First-principles data

Calculations on WAs$_{2}$Te$_{2}$ [#156] with r²SCAN+rVV10 yield a ΔE$_{f}$ of -0.04 eV per atom.
Calculations on MoWSi [#216] with DFT-PBEsol yield a ρ$_{calc}$ of 9.847 g/cm³, an average distance from each atom to its closest neighbor of 2.564 Å, a lattice parameter a of 5.922 Å and an average nearest-neighbor distance at the 8-coordinate Mo site of 2.564 Å.
Calculations on Ca$_{3}$GeBr$_{2}$ [#71] with r²SCAN+rVV10 yield a V/N of 28.5 Å^3/atom.
Calculations on cubic diamond (C) (at 16 GPa) with DFT-PBEsol yield a V/N of 5.4 Å^3/atom. Experimentally, C (Fd-3m) at ambient pressure has a volume of 5.67 Å³/atom (293 K, diffraction).